DFT results

1. K<sub>2</sub>PdPt in Pmma, #51: optB86b-vdW (remark: the magnetic order is undecided) magnetization M 0.0 μB per atom
2. Hf2Pd in I4/mmm, -1% biaxial strain in the (001) plane: r2SCAN meta-GGA theoretical energy gap 0.0 eV
3. CsCoO<sub>2</sub> in I-42d, #122: r²SCAN+rVV10 ρ 5.39 g cm⁻³, energy relative to the most stable decomposition products 27 meV per atom, cohesive energy E<sub>c</sub> 4.33 eV atom⁻¹
4. TiTaNbC<sub>3</sub> in I4mm, #107: DFT (PBEsol) ab-plane ρ × λ 8.870 10⁻¹⁶ Ω m², ρλ figure of merit for c-axis transport 8.515 10⁻¹⁶ Ω m², ν<sub>VRH</sub> 0.214, polycrystalline longitudinal sound velocity 8.069 km/s, transverse wave speed c<sub>T</sub> in a polycrystalline solid 4.867 km/s, Debye temperature (elastic) 728.0 K
5. LiPtAl<sub>2</sub>O<sub>4</sub> in P-3m1, #164: DFT (PBE) atomic volume 9 Å³ per atom
6. Rb<sub>4</sub>Au<sub>3</sub>Cl in Im-3m, #229: r²SCAN with spin-orbit coupling r2SCAN spin splitting at the valence band maximum 0.000 meV, α<sub>R</sub> (VBM, r2SCAN) 0.00 eV Å, r2SCAN split-off energy at the conduction band minimum 0.128 eV, r2SCAN spin splitting at the conduction band minimum 0.000 meV, Rashba parameter at the conduction band minimum (r2SCAN) 0.00 eV Å
7. RbGaF<sub>4</sub> in Pmmn, #59: r2SCAN meta-GGA magnetization M 0.0 μB per atom
8. LiSrLaFeO6 in F-43m: r²SCAN+U highest magnetic moment on any atom 2.52 Bohr magnetons, μ_0M_s 0.42 T, modulus of the electron spin polarization P(E<sub>F</sub>) 100 %, energy of the lowest non-ferromagnetic order relative to the ferromagnetic state 45 meV per magnetic atom
9. BaMgGeO4 in I-4: HSE06 hybrid DFT theoretical energy gap 5.6 eV
10. delta-HAlO<sub>2</sub> in Pmn2<sub>1</sub>, #31: DFT-LDA atomic volume 7 Å³ per atom [experiment: volume = 7.05 Å³/atom (diffraction)]
11. ordered Rb<sub>0.75</sub>Na<sub>0.25</sub>Br in Pm-3m, #221: DFT (PBEsol) reciprocal of the direction-averaged inverse hole effective mass 1.237 mₑ, isotropic shear modulus μ (Hill approximation) 7.53 GPa, Young's modulus (Voigt–Reuss–Hill average) 19.37 GPa, highest zone-center phonon frequency of the computed cell 108.8 1/cm, ν<sub>VRH</sub> 0.287, polycrystalline longitudinal sound velocity 2.753 km/s
12. RuAgRh<sub>2</sub> in P3m1, #156: SevenNet-0 (machine-learned potential) lowest zone-center optical phonon frequency (negative if imaginary) 50.68 1/cm
13. zirconium chloronitride in P-3m1, #164: r²SCAN+D4 magnetization M 0.0 μB per atom
14. hcp magnesium metal: DFT (PBEsol) atomic volume 22 Å³ per atom [experiment: volume = 23.79 Å³/atom (diffraction)]
15. Ba2BiNbO6 in R-3: r²SCAN+rVV10 ρ 7.15 g cm⁻³, energy relative to the most stable decomposition products 18 meV per atom, cohesive energy E<sub>c</sub> 5.85 eV atom⁻¹
16. NiCuAl in P3m1, #156: r2SCAN meta-GGA room-temperature resistivity 8 μΩ cm
17. HfZrBe2B2 in Pmmm: r2SCAN meta-GGA ρ 7.43 g cm⁻³, cohesive energy E<sub>c</sub> 5.95 eV atom⁻¹, density of states at the Fermi energy 0.45 per eV per atom
18. A-type scandium(III) oxide: HSE06 hybrid DFT theoretical energy gap 5.2 eV [experiment: Sc2O3 (Ia-3): band gap = 5.7 eV]
19. CaZnPCl in P6<sub>3</sub>mc, #186: r²SCAN+rVV10 min. optical phonon freq. (Γ point) 41 1/cm, maximum phonon frequency ω<sub>max</sub> at Γ (with NAC) 372 1/cm, mean infrared-active phonon frequency 199 1/cm
20. barium hexafluoroplatinate(IV) in R-3, #148: r2SCAN meta-GGA ρ 6.52 g cm⁻³, energy relative to the most stable decomposition products -207 meV per atom, cohesive energy E<sub>c</sub> 4.30 eV atom⁻¹
21. WTiN in R3m, #160, lattice fixed to that of WMoN: DFT (PBEsol) average DOS within approximately ±0.2 eV of the Fermi level 0.723 states/eV per atom, avg. Fermi velocity v<sub>F</sub> 3.276 10⁵ m/s, unscreened plasma energy averaged over polarisation directions 4.509 eV, unscreened plasma energy in the basal plane 4.287 eV, c-axis unscreened plasma energy 4.922 eV, ρ × λ (directional average) 8.965 10⁻¹⁶ Ω m²
22. Fe<sub>3</sub>ZrF<sub>13</sub> in R-3m, #166: r2SCAN meta-GGA ρ 3.25 g cm⁻³, energy relative to the most stable decomposition products 59 meV per atom, cohesive energy E<sub>c</sub> 4.81 eV atom⁻¹
23. V<sub>2</sub>SbI in P-6m2, #187: r2SCAN meta-GGA highest magnetic moment on any atom 2.49 Bohr magnetons, μ_0M_s 0.00 T, energy of the lowest non-ferromagnetic order relative to the ferromagnetic state -201 meV per magnetic atom
24. Sr defect in Ga<sub>18</sub>In<sub>18</sub>N<sub>36</sub> (layer thickness 30 nm): VASP (HSE06 on PBE+U geometries) defect energy level relative to the valence band maximum 0.8182 eV, capture barrier for electrons 0.0597 eV, log10(τ<sub>SRH</sub>) -9.32 s, log₁₀ of the internal quantum efficiency at a current density of 10 A/cm² -2.56 %
25. AgTa2F12 in P-1: r²SCAN+rVV10 formation energy -3.1 eV atom⁻¹
26. BaRh<sub>2</sub>Pb<sub>3</sub> in P6/mmm, #191: r2SCAN meta-GGA atomic volume 26 Å³ per atom
27. Zr<sub>2</sub>CN in P4/mmm, #123: PET-OMAD-S (machine-learned potential) atomic volume 12 Å³ per atom
28. La3Mg2Be2Si4 in Pmmm: r2SCAN meta-GGA ρ 4.29 g cm⁻³, energy relative to the most stable decomposition products 11 meV per atom, cohesive energy E<sub>c</sub> 4.35 eV atom⁻¹, density of states at the Fermi energy 0.45 per eV per atom
29. body-centered tetragonal zinc(II) oxide, under biaxial strain of -0.5% in the (001) plane: DFT (PBE) lowest zone-center optical phonon frequency (negative if imaginary) 49.56 1/cm
30. PbWO<sub>3</sub>(TeO<sub>3</sub>) in Cm, #8: r2SCAN meta-GGA ρ 7.80 g cm⁻³, energy relative to the most stable decomposition products 3 meV per atom, cohesive energy E<sub>c</sub> 5.08 eV atom⁻¹
31. ordered Sc<sub>0.8</sub>In<sub>0.2</sub>N in I4/m, #87: DFT (PBEsol) formation energy -1.6 eV atom⁻¹
32. MnGaSb<sub>2</sub>O<sub>6</sub> in P-1, #2: HSE06 hybrid DFT theoretical energy gap 3.0 eV